Simulation summary

When Ga (Cmce) at ambient pressure is measured, the highest zone-centre phonon is 246 cm⁻¹ (Raman scattering). HSE06 hybrid DFT gives Ga (Cmcm) (under 12 GPa pressure) (remark: doubtful: it relaxed to a cell whose proportions differ from the given one's by over 8%; without LO-TO splitting) a highest Γ-point phonon frequency of 225 cm⁻¹. PET-OMat-S+D3(BJ) (machine-learned potential) predicts that ordered In$_{0.5}$Ga$_{0.5}$Te (P3m1) (remark: without LO-TO splitting) has a highest Γ-point phonon frequency of 240 cm⁻¹. r2SCAN meta-GGA predicts that ordered Ge$_{2.5}$Si$_{1.5}$C (R3m) (remark: without LO-TO splitting) has a highest Γ-point phonon frequency of 651 cm⁻¹. PET-OMat-S (machine-learned potential) gives YCo2Si2 (I4/mmm) (on the lattice of CaCo2Si2) (remark: without LO-TO splitting) a highest Γ-point phonon frequency of 386 cm⁻¹. GFN1-xTB (tight binding) predicts that Pt$_2$TiS$_2$Se$_4$ (P3m1) (under 2 GPa pressure) (remark: doubtful: it relaxed to a cell whose proportions differ from the given one's by over 8%; without LO-TO splitting) has a highest Γ-point phonon frequency of 277 cm⁻¹. When Si0.5Ge0.5 (diamond-type random alloy, Fd-3m) is measured, the highest zone-centre phonon is 490 cm⁻¹ (film, 300 K, Raman scattering). Tersoff (force field) gives ordered Si$_{0.5}$Ge$_{0.5}$ (P3m1) (under 6 GPa pressure) (remark: without LO-TO splitting) a highest Γ-point phonon frequency of 483 cm⁻¹. GGA-PBEsol predicts that HgZnSSe (P3m1) (remark: without LO-TO splitting) has a highest Γ-point phonon frequency of 293 cm⁻¹. r2SCAN meta-GGA predicts that SmCo2In (Pmma) (remark: has imaginary modes; without LO-TO splitting) has a highest Γ-point phonon frequency of 252 cm⁻¹. GGA-PBEsol predicts that W$_4$La$_2$SiGe$_3$C$_2$ (I4mm) (uniaxially strained by +1.6% along [110], zero transverse strain) (remark: without LO-TO splitting) has a highest Γ-point phonon frequency of 742 cm⁻¹. r2SCAN meta-GGA gives Pt2Al (Cmc21) (on the lattice of Ni2Al) (remark: without LO-TO splitting) a highest Γ-point phonon frequency of 543 cm⁻¹. r2SCAN meta-GGA predicts that CsRbLi2Zn2O4 (C222) (+2% uniaxial strain along [001]) (remark: without LO-TO splitting) has a highest Γ-point phonon frequency of 557 cm⁻¹. GGA-PBEsol gives CdV2Te4 (C2/m) (on the lattice of MgV2Te4) (remark: without LO-TO splitting) a highest Γ-point phonon frequency of 250 cm⁻¹. r2SCAN+D3(BJ)-ATM predicts that TiCaF$_6$ (Fm$\bar{3}$m) (ε_[110] = +2%, uniaxial) (remark: without LO-TO splitting) has a highest Γ-point phonon frequency of 656 cm⁻¹. MACE-MPA-0 (machine-learned potential) gives Al$_6$CuAgPt$_2$ (P3m1) (remark: without LO-TO splitting) a highest Γ-point phonon frequency of 349 cm⁻¹. r2SCAN meta-GGA gives matlockite-type PrOCl (remark: without LO-TO splitting) a highest Γ-point phonon frequency of 479 cm⁻¹. HISS gives Nb3B4 (Immm) (remark: without LO-TO splitting) a highest Γ-point phonon frequency of 789 cm⁻¹.